Within r2SCAN meta-GGA, a randomly substituted solid solution of Zr0.25Ti0.75B2 (P6/mmm) is found to have a formation energy of -1.1 eV per atom.
Cs3Mn2Br8 (R-3m) was studied in r2SCAN+U+rVV10, where its formation energy equals -1.5 eV per atom.
Within r2SCAN+rVV10, NaTlSn2I6 (R3) is found to have a formation energy of -0.7 eV per atom.
Within DFT-LDA, In4SiS3 (P2/c) (remark: doubtful: it includes the strain energy of another functional's geometry) is found to have a formation energy of -0.4 eV per atom.
SrPt3Tl2 (P6/mmm) was studied in optB88-vdW, where its formation energy equals -0.4 eV per atom.
Ca2PbBr6 (P-31m) was studied in r2SCAN+D3(BJ), where its formation energy equals -2.1 eV per atom.
Within r2SCAN meta-GGA, TaNbO5 (P21/c) is found to have a formation energy of -2.9 eV per atom.
Within r2SCAN meta-GGA, ZrMoIr6 (P4/mmm) is found to have a formation energy of -0.6 eV per atom.
BaAgAu4 (F-43m) was studied in r2SCAN meta-GGA, where its formation energy equals -0.4 eV per atom.
Within SOGGA11, Ag2Al (C2/c) is found to have a formation energy of -0.1 eV per atom.
Within HSE06, corrected for spin-orbit coupling, Ba2InSbSe5 (Cmc21) is found to have a formation energy of -1.3 eV per atom.
Hg5Cu3 (P4/mmm) was studied in HSE06 hybrid DFT (remark: doubtful: it relaxed to a cell whose proportions differ from the given one's by over 8%), where its formation energy equals 0.1 eV per atom.
Within HSE06 hybrid DFT, Ti2GeAs3 (P-4m2) is found to have a formation energy of -0.7 eV per atom.
Within r2SCAN meta-GGA, ScHf3N (Pmn21) is found to have a formation energy of -0.8 eV per atom.
Cu2Fe2WS5 (P-1) was studied in r2SCAN+rVV10, where its formation energy equals -0.5 eV per atom.
As measured, La2O2S (P-3m1) has a formation enthalpy of -1724 kJ/mol, or -3.573 eV/atom (powder, average of compiled experimental values). Within r2SCAN meta-GGA, hexagonal La2O2S is found to have a formation energy of -3.5 eV per atom.
Measurements on PbSO4 (Pnma) find a formation enthalpy of -1.586 eV/atom (BaSO4 type, 298 K). anglesite (PbSO4) (Pnma) was studied in DFT (PBEsol), where its formation energy equals -1.5 eV per atom.
Within r2SCAN+rVV10, AlSiTe (R-3m) is found to have a formation energy of -0.3 eV per atom.
Ni6GaSi (Fm-3m) was studied in r2SCAN meta-GGA, where its formation energy equals -0.4 eV per atom.
Within optPBE-vdW, YLuCu4O8 (I-4) (remark: doubtful: it includes the strain energy of another functional's geometry) is found to have a formation energy of -1.9 eV per atom.
Within r2SCAN meta-GGA, Ta3MoGa2C2 (P3m1) is found to have a formation energy of -0.5 eV per atom.
Within r2SCAN+U+rVV10, CoSn2O6 (P2_1) is found to have a formation energy of -1.6 eV per atom.
PbOs2O2Cl6 (Immm) was studied in r2SCAN+rVV10, where its formation energy equals -1.0 eV per atom.
Ru2TiSi (Fm-3m) was studied in BLYP, where its formation energy equals -0.7 eV per atom.